DFT results

revTPSS predicts that CsErZnTe3 [Cmcm] has a V/N of 35.9 Å³/atom. In the lab, it shows a volume of 35.01 Å³/atom (153 K, diffraction).
r²SCAN predicts that Fe2Ir3Zn [P4/mmm] has a V/N of 13.6 Å³/atom.
PET-MAD-S 1.6 (machine-learned potential) gives Ba4Hf3Se10 [I4/mmm] a V/N of 29.5 Å³/atom.
PET-OMat-S (machine-learned potential) gives ordered Si0.5Ge0.25Sn0.25 [P3m1] (pressure: 0.5 GPa) a V/N of 24.5 Å³/atom.
r²SCAN predicts that AlSbO4 (aluminum antimonate) [Cmmm] has a V/N of 10.2 Å³/atom.
WC predicts that NbV2B6 [P6/mmm] has a V/N of 8.3 Å³/atom.
r2SCAN+SOC predicts that ZrTi2MoZn2 [Cmmm] has a V/N of 16.6 Å³/atom.
r²SCAN predicts that Ag2HgSiSSe3 [Cm] has a V/N of 24.8 Å³/atom.
r²SCAN predicts that Mg6CuAg [I4/mmm] has a V/N of 19.5 Å³/atom.
r²SCAN predicts that Pt2AuIn [Cmmm] has a V/N of 16.9 Å³/atom.
PBEsol gives Ba4TeO3 [Pm-3m] a V/N of 27.8 Å³/atom.
HSE06 predicts that Ti3WAl2 [P4/mmm] has a V/N of 16.0 Å³/atom.
r²SCAN gives NbCo3B2 [P6/mmm] a V/N of 9.7 Å³/atom.
HSE06 gives TaAs (tantalum arsenide) [Fm-3m] a V/N of 17.7 Å³/atom.
MACE-MPA-0+D3(BJ) (machine-learned potential) gives BeZn3Te4 [P-4m2] a V/N of 26.9 Å³/atom.
r2SCAN+rVV10 predicts that ZnSO3·5H2O [P1] has a V/N of 8.1 Å³/atom.